Computed values

[fully quasi-harmonic phonons in HSE06 (with r2SCAN's k-mesh correction)] antiperovskite Lu₃AlC: mean linear thermal expansion at 300 K in the full quasi-harmonic approximation by HSE06 = 7.9 10⁻⁶/K
[r2SCAN] V₂SiO₇ (P6₃/m): bulk over shear modulus = 1.08, longitudinal sound speed = 5.80 km/s, transverse sound speed = 3.73 km/s, mean sound speed = 4.10 km/s, Debye temperature = 498 K, minimum lattice thermal conductivity = 1.2 W/(m K)
[PBEsol] CdSn₃ (I4/mmm): formation energy = 0.03 eV per atom
[r2SCAN] CaPb2MgO6 (R3), neutral Mg vacancy: change of the net moment by a vacancy = 0.00 μB
[r2SCAN] NiIrGe₂ (Pmn2₁): interband ε2 (3 eV) = 16, interband ε2 (5 eV) = 13
[PBEsol+DMFT at 600 K with a fixed double counting] HfMoFeCo3Al2 (Pmm2), double counting: fixed, bands: pbesol, kelvin: 600: magnetic ions' share of the states at the poorer edge of the gap by DMFT, taken as 0 if there is no gap or a wide band sets it = 0.00 %
[r2SCAN with HSE06 band edges] BaNbSbO6 (P-31c), Nb vacancy: transition level above valence band (-3/-5) = 3.99 eV, transition level below conduction band (-3/-5) = 0.21 eV
[r2SCAN] MgAl2TeO6 (C2/c): mean electron effective mass = 1.40 electron masses
[r2SCAN] NbO(AsO₄) (P4/n), at 300 kelvin: frequency below which heat is carried in 100 nm grains (50%) = 97 cm-1, frequency below which heat is carried in 100 nm grains (90%) = 284 cm-1
[HSE06 + spin-orbit coupling] WO3 (Pm-3m), electrons: highest power factor over relaxation time (with a coefficient of at least 100 microvolt per K, 300 K) = 13 ×10¹⁰ W/(m K² s)
[vdW-DF-cx] SiTeS (P21/c): net magnetic moment = 0.00 μB per atom
[PBEsol] Sc₄SnC₂Se (P6̄m2): density of states within about 0.2 eV of the Fermi level = 0.257 states/eV per atom, shear modulus (Hill average) = 74.28 GPa, Young's modulus (Hill average) = 181.2 GPa, elastic constant C11 = 212.3 GPa, elastic constant C12 = 64.04 GPa, elastic constant C13 = 51.58 GPa
[r2SCAN + spin-orbit coupling] pyrochlore Sc2Si2O7 (Fd-3m), holes: Seebeck coefficient at 900 K (doping 1e+18 per cm³) = 849 μV/K, Seebeck coefficient at 900 K (doping 1e+19 per cm³) = 651 μV/K, Seebeck coefficient at 900 K (doping 1e+20 per cm³) = 452 μV/K, Seebeck coefficient at 900 K (doping 1e+21 per cm³) = 253 μV/K
[r2SCAN+rVV10] K₂PdVS₄ (Fddd): volume = 24.1 Å³ per atom
[r2SCAN with HSE06 band edges] BeTe (F-43m), Be vacancy (remark: further charges may be stable): transition level above valence band (-1/-2) = 1.25 eV, transition level below conduction band (-1/-2) = 1.45 eV
[r2SCAN] La₃IrAu (Cmcm): electrons per atom (filled shells, Au 5d) = 9.6, band centre from the Fermi level (filled shells, Au 5d) = -4.94 eV
[r2SCAN + spin-orbit coupling] MgSb₄Te₇ (P3̄m1), holes in the valence band (remark: The undoped crystal's own electrons and holes change the coefficient by 10 μV/K or more up to 10¹⁸ per cm³ at 300 K, up to 10¹⁹ at 600 K and up to 10²⁰ at 900 K, and the second set's often at heavier doping and lower temperature too. Those values, of which some even have their sign reversed, hang on the gap, and on giving electrons and holes the same relaxation time. r2SCAN can close a real gap. HSE06 gives these bands a gap of 0.12 eV): Seebeck coefficient at 600 K (doping 1e+20 per cm³) = 128 μV/K
[r2SCAN] TaCrGaC (P-3m1): volume = 13.3 Å³ per atom
[HSE06] Ba₃RuO₆ (P2₁/c): electronic permittivity = 5.08, refractive index = 2.25, birefringence = 0.095, reflectance below the gap = 0.148, electronic polarisability = 23.0 Å³ per formula unit
[r2SCAN] Cr₄Co₈Al₃Ge (R3̄m): resistivity times mean free path along worst axis = 25.6 ×10⁻¹⁶ Ω m², spin polarisation of current = 100 %
[PBEsol] K₄Y₂Sb₂Se₇I (Cm), pair in the far arrangement (remark: doubtful): interaction energy of the pair (negative for attraction) = -0.145 eV
[TM] alpha-germanium monoselenide (Pnma), uniaxial [010] strain of +1.5%, laterally clamped: calculated band gap = 1.07 eV [observed: unstrained GeSe (Pnma): band gap 1.0 eV (single crystal, optical absorption)]
[rev-vdW-DF2] CdSnSSe (P6̄m2): lowest optical phonon at the zone centre (negative if imaginary) = 28.74 cm⁻¹
[r2SCAN+rVV10] RbCdBr₃ (rubidium cadmium tribromide) (Pnma): shear modulus = 10.8 GPa, Young's modulus = 27.9 GPa, Poisson ratio = 0.29, density = 4.73 g/cm³, hydrostatic bulk modulus = 22.2 GPa, universal anisotropy index = 0.47 [observed: density 4.68 g/cm³ (NH4CdCl3 type)]
[r2SCAN] Hf₃₃.₃₃O₆₆.₆₇ glass, In substitutional on Hf (In_{Hf}), average over sites (remark: the same calculation in HSE06 failed its lab check; a learned potential made the glass): transition level above valence band (0/-1) = 0.21 eV, transition level above valence band (-1/-2) = 4.00 eV, transition level above valence band (-2/-3) = 3.20 eV, transition level above valence band (-1/-3) = 3.60 eV
[r2SCAN] VB2 on N-terminated diamond(001): interface energy = 2.56 J/m²
[HSE06 + spin-orbit coupling] Ag2HgSI2 (Cmc21), electrons: Seebeck coefficient at 600 K (doping 1e+18 per cm³) = -416 μV/K, Seebeck coefficient at 600 K (doping 1e+19 per cm³) = -225 μV/K, Seebeck coefficient at 600 K (doping 1e+20 per cm³) = -77 μV/K
[PET-OMat-S (machine-learned potential)] Cr₆MnCoSn₄ (I4mm): bulk modulus = 47 GPa
[r2SCAN] ZnBeS₂ (I4̄2d) (remark: signs depend on the cell's orientation): Pockels coefficient (r63) = -0.94 pm/V, Pockels coefficient (r41) = -0.77 pm/V
[r2SCAN, from the Fermi surface] AlB (R3̄m): mean plasma frequency = 9.80 eV
[DD-RSH-CAM] BaZnP₂O₇ (barium zinc diphosphate) (P1̄), Li substitutional on Zn (Li_{Zn}) (remark: further charges may be stable): transition level above valence band (0/-1) = 2.42 eV, transition level below conduction band (0/-1) = 6.55 eV
[PET-OMat-S (machine-learned potential)] Hf2MnVPt4 (Cmmm): bulk modulus = 146 GPa